Simulation summary

We ran mBEEF on Al4NPAs2 (No. 111) and found that its atomic volume is 18.3 Å3/atom. When TiS3 (P21/m) is measured, the volume is 18.12 Å³/atom (293 K, diffraction). We ran DFT-r2SCAN on TiS3 (No. 11) and found that its atomic volume is 19.3 Å3/atom. As measured, Li2Ti6O13 (C2/m) has a volume of 12.32 Å³/atom (diffraction). When Li2Ti6O13 (No. 12) is calculated with DFT-r2SCAN, the atomic volume is 12.4 Å3/atom. Experiment gives CaV2O4 (Pnma) a volume of 10.54 Å³/atom (diffraction). We ran r²SCAN+U on CaV2O4 (P21/c) and found that its atomic volume is 10.6 Å3/atom. When TaNiSi2 (No. 63) is calculated with DFT-HSE06, the atomic volume is 13.5 Å3/atom. We ran DFT-r2SCAN on CdMg2S2Se (No. 160) (at 4 GPa) and found that its atomic volume is 23.2 Å3/atom. We ran r²SCAN+rVV10 on NaC4 (No. 51) and found that its atomic volume is 10.4 Å3/atom. We ran DFT-r2SCAN on Ra2CuSi2O7 (No. 113) and found that its atomic volume is 16.0 Å3/atom. We ran r²SCANh on FeTaO4 (I41md) and found that its atomic volume is 11.0 Å3/atom. When BaWN3 (C2/m) is calculated with DFT-r2SCAN, the atomic volume is 16.9 Å3/atom. In experiments on CaPtGa (Pnma), the volume is 20.14 Å³/atom (diffraction). We ran DFT-r2SCAN on CaPtGa (P63/mmc) and found that its atomic volume is 21.2 Å3/atom. We ran DFT-PBEsol on Ca4BiTe2Br (No. 67) and found that its atomic volume is 31.1 Å3/atom. Experimentally, ZrGeO4 (I41/a) has a volume of 10.41 Å³/atom (diffraction). When scheelite-type ZrGeO4 is calculated with DFT-HSE06, the atomic volume is 10.4 Å3/atom. When Pt5Ru (No. 65) is calculated with BEEF-vdW, the atomic volume is 15.6 Å3/atom. When TiPt3 (P-3m1) is measured, the volume is 14.61 Å³/atom (diffraction). When TiPt3 (Pmmn) is calculated with SOGGA, the atomic volume is 14.7 Å3/atom. When LaGaOS2 (No. 57) is calculated with DFT-r2SCAN, the atomic volume is 18.6 Å3/atom. When AgCu2AsTe3S (No. 8) is calculated with DFT-r2SCAN, the atomic volume is 25.6 Å3/atom. When IrAl8 (I4/mmm) (-0.75% biaxial strain in the (110) plane) is calculated with PET-OMAD-S (machine-learned potential), the atomic volume is 15.1 Å3/atom. When Al2B3As3Sb2 (No. 44) (+2% uniaxial strain along [010]) is calculated with DFT-PBEsol, the atomic volume is 19.0 Å3/atom. We ran DFT-PBEsol on MgIn2SnAs4 (No. 5) and found that its atomic volume is 27.9 Å3/atom. We ran BLYP+D4 on Be2Zn2STe3 (No. 25) and found that its atomic volume is 22.9 Å3/atom. When PdSbO4 (I41md) is calculated with DFT-r2SCAN, the atomic volume is 11.6 Å3/atom. In experiments on C34H28N4 (C2/m) at ambient pressure, the volume is 10.25 Å³/atom (296 K, diffraction). We ran HSE06+D3(BJ) on C34H28N4 (No. 12) (at 3 GPa) and found that its atomic volume is 8.3 Å3/atom. As measured, Ag2SiO3 (P212121) has a volume of 13.35 Å³/atom (diffraction). When Ag2SiO3 (No. 29) is calculated with r²SCAN+rVV10, the atomic volume is 13.2 Å3/atom. We ran PET-OMat-S+D3(BJ) (machine-learned potential) on RbAgSe (No. 194) and found that its atomic volume is 29.1 Å3/atom. When AgVO3 (C2/c) is measured, the volume is 14.08 Å³/atom (diffraction). We ran DFT-r2SCAN on alpha-AgVO3 and found that its atomic volume is 14.4 Å3/atom. When Ca2NiAsN (P4/mmm) is calculated with DFT-r2SCAN, the atomic volume is 18.2 Å3/atom. When TlCu2BrCl2 (No. 11) is calculated with r²SCAN+rVV10, the atomic volume is 23.1 Å3/atom. When ordered Zr0.2Ti0.8N (No. 87) is calculated with DFT-PBEsol, the atomic volume is 9.8 Å3/atom. We ran DFT-r2SCAN on Ni2Mn3O8 (No. 31) and found that its atomic volume is 9.8 Å3/atom. We ran DFT-r2SCAN on Pd12P5 (I4/m) and found that its atomic volume is 14.6 Å3/atom. We ran DFT-PBEsol on MgFeIrSn (No. 216) and found that its atomic volume is 14.8 Å3/atom.